In experiments on Sr2GeSe4 (Ama2), the band gap is 2.0 eV (optical). Sr2GeSe4 in P2_1, #4 was studied in HSE06 hybrid DFT, where its calculated band gap Eg equals 2.60 eV.